Computed values

Ga₂Ni₃Pd₃ in Pmmm, #47
functional: HSEsol
remark: doubtful; without LO-TO splitting
ω_max(Γ): 252 cm⁻¹

Mo₂S₅Te₃W₂ in P3m1, #156
functional: HSE06+D3(BJ)
computed bandgap: 0.36 eV

C15 Ir₂La
functional: HSE06
V/N: 18.8 Å3/atom
experimental value: volume 18.92 Å³/atom (diffraction)

Cr₂F₁₂Mg in P1̄, #2
functional: r2SCAN+U+rVV10
net magnetisation M of the isolated layer: 2 μB per formula unit
layer height h from lowest to highest nucleus: 6.56 Å
stacking period per layer in the parent crystal: 8.80 Å
minimum interatomic separation between neighbouring layers: 2.74 Å

Al₂GaLa in Amm2, #38
functional: r2SCAN
G-modulus: 43.8 GPa
elastic modulus (E): 108 GPa
Poisson's ratio (μ): 0.23
crystallographic density Dx: 4.93 g/cm³
bulk modulus B: 66.1 GPa
universal anisotropy: 0.82

Mg2SnS4 in Pnma, holes
functional: HSE06 with spin–orbit coupling
S (600 K, doping 1e+18 cm⁻³): 724 μV K⁻¹
S (600 K, doping 1e+19 cm⁻³): 526 μV K⁻¹
S (600 K, doping 1e+20 cm⁻³): 331 μV K⁻¹
S (600 K, doping 1e+21 cm⁻³): 151 μV K⁻¹

HKRb₂Te in P4/mmm, #123, +2% uniaxial strain parallel to [100]
functional: r2SCAN
computed direct gap Eg,dir: 3.087 eV

MnO₂ in Pbca, #61
functional: HSE06
computed bandgap: 2.23 eV
experimental value: MnO2 (P42/mnm): band gap 0.26 eV (powder)